C40 VSi2 (P6422): theory against experiment

### C11
| source | value | notes |
|---|---|---|
| PBEsol | 394.9 GPa | calculated |
| PET-OMat-S (machine-learned potential) | 345.9 GPa | calculated |
| PBE | 366.3 GPa | calculated |
| r²SCAN | 399.5 GPa | calculated |
| MACE-MPA-0 (machine-learned potential) | 424.9 GPa | calculated |
| expt. | 357.8 GPa | experimental value quoted from Chu et al. 1996 |

### Entropy at 300 K
| source | value | notes |
|---|---|---|
| PBEsol | 55.83 J/(K mol VSi2) | calculated |
| expt. | 14 cal/(mol K) | standard entropy, 298 K |

### Melting point
| source | value | notes |
|---|---|---|
| PET-OMat, by thermodynamic integration, by a universal potential | 1980 K | calculated |
| expt. | 1943 K | - |
| expt. | 1950 K | - |

### Lattice constant a
| source | value | notes |
|---|---|---|
| PBE0 | 4.513 Å | calculated |
| vdW-DF-cx | 4.541 Å | calculated |
| MS2 | 4.535 Å | calculated |
| revPBE | 4.586 Å | calculated |
| PBE | 4.567 Å | calculated |
| optB86b-vdW | 4.557 Å | calculated |
| r2SCANh | 4.512 Å | calculated |
| HSE06 | 4.515 Å | calculated |
| vdW-DF2 | 4.664 Å | calculated |
| LAK | 4.549 Å | calculated |
| r²SCAN | 4.534 Å | calculated |
| revTPSS | 4.517 Å | calculated |
| PBEsol | 4.526 Å | calculated |
| LDA | 4.492 Å | calculated |
| expt. | 4.562 Å | hexagonal |
| expt. | 4.571 Å | hexagonal |
| expt. | 4.56 Å | C40 |
| expt. | 4.572 Å | hexagonal |

### Lattice constant c
| source | value | notes |
|---|---|---|
| PBE0 | 6.294 Å | calculated |
| rVV10 | 6.382 Å | calculated |
| revTPSS | 6.325 Å | calculated |
| LDA | 6.274 Å | calculated |
| OFR2 | 6.325 Å | calculated |
| r2SCANh | 6.319 Å | calculated |
| PBE | 6.364 Å | calculated |
| rev-vdW-DF2 | 6.357 Å | calculated |
| r2SCAN-L | 6.333 Å | calculated |
| HSE06 | 6.317 Å | calculated |
| PBEsol | 6.319 Å | calculated |
| BEEF-vdW | 6.358 Å | calculated |
| AM05 | 6.317 Å | calculated |
| r²SCAN | 6.322 Å | calculated |
| expt. | 6.372 Å | - |

### Volume
| source | value | notes |
|---|---|---|
| vdW-DF2 | 13.48 Å³/atom | calculated |
| rVV10 | 12.86 Å³/atom | calculated |
| optPBE-vdW | 12.97 Å³/atom | calculated |
| PBEsol | 12.45 Å³/atom | calculated |
| HISS | 12.13 Å³/atom | calculated |
| PBE0 | 12.34 Å³/atom | calculated |
| PBE | 12.77 Å³/atom | calculated |
| PET-OMat (a learned potential that was trained on PBE), at its own relaxed structure and not DFT's | 12.81 Å³/atom | calculated |
| PBE+D3 | 12.25 Å³/atom | calculated |
| SCAN+rVV10 | 12.44 Å³/atom | calculated |
| r²SCAN | 12.49 Å³/atom | calculated |
| LDA | 12.18 Å³/atom | calculated |
| MACE-MPA-0 (machine-learned potential) | 12.62 Å³/atom | calculated |
| vdW-DF3-opt2 | 12.67 Å³/atom | calculated |
| expt. | 12.82 Å³/atom | diffraction |

### Bulk modulus
| source | value | notes |
|---|---|---|
| PBE | 174.8 GPa | calculated |
| r2SCAN+rVV10 | 191 GPa | calculated |
| LDA | 193.1 GPa | calculated |
| r²SCAN | 188 GPa | calculated |
| PBEsol | 188 GPa | calculated |
| PET-OMat-S (machine-learned potential) | 172.3 GPa | calculated |
| MACE-MPA-0 (machine-learned potential) | 224.8 GPa | calculated |
| expt. | 167.2 GPa | single crystal, Hill average of measured single-crystal elastic constants |

### Longitudinal speed of sound
| source | value | notes |
|---|---|---|
| MACE-MPA-0 (machine-learned potential) | 9.492 km/s | calculated |
| revPBE | 8.88 km/s | calculated |
| PBE | 8.95 km/s | calculated |
| r²SCAN | 9.24 km/s | calculated |
| vdW-DF3-opt2 | 8.96 km/s | calculated |
| PBE+D3 | 9.2 km/s | calculated |
| PBEsol | 9.144 km/s | calculated |
| OFR2 | 9.11 km/s | calculated |
| vdW-DF2 | 8.38 km/s | calculated |
| r2SCAN+rVV10 | 9.28 km/s | calculated |
| vdW-DF-cx | 9.03 km/s | calculated |
| LDA | 9.18 km/s | calculated |
| r2SCAN+D4 | 9.32 km/s | calculated |
| RPBE | 8.86 km/s | calculated |
| expt. | 8.757 km/s | ultrasonic |
| expt. | 8.76 km/s | by ultrasonic measurement |